Calculated properties

| Compound | Space group | System | experiment | Functional | Result |
|---|---|---|---|---|---|
| tetragonal TmAgTe2 | - | - | - | DFT-r2SCAN | bulk modulus B0 48 GPa |
| Ca2AgGa4Al3 | P-4m2 | - | - | DFT-r2SCAN | reflectance (λ = 450 nm) 62 %; reflectance (λ = 550 nm) 54 %; reflectance (λ = 633 nm) 54 %; reflectance (λ = 650 nm) 56 % |
| Ca2H3Br | P-3m1 | - | - | DFT-r2SCAN | mass per unit volume 3.01 g cm⁻³; energy relative to competing phases 14 meV atom⁻¹; cohesive energy (E_coh) 3.18 eV atom⁻¹ |
| stillwellite-type PrSiBO5 | P3_1 | - | - | DFT-r2SCAN | energy offset between the first and second valence bands 0.40 eV |
| A15 Ti3Au | - | - | volume 16.54 Å³/atom (diffraction) | WC | V/N 16.1 Å³/atom |
| Sc2MnPt9 | P4/mmm | - | - | DFT-r2SCAN | elastic modulus c11 313 GPa; elastic modulus c12 173 GPa; elastic modulus c13 173 GPa; elastic modulus c33 315 GPa; elastic modulus c44 115 GPa; elastic modulus c66 115 GPa |
| B1 LaBi(100) on tetragonal CaHCl(001) | - | - | - | r²SCAN+rVV10 | minimum interfacial distance 3.22 angstrom; interface dipole potential 0.477 eV |
| SrVO2(PO4) | P2_1/c | at T = 300 K | - | DFT-r2SCAN | third- to second-order force ratio F3/F2 in percent at classical thermal displacements 14; four-phonon percentage of the total scattering rate of heat-carrying phonons 9; percentage contribution of tunneling to thermal conductivity 17 |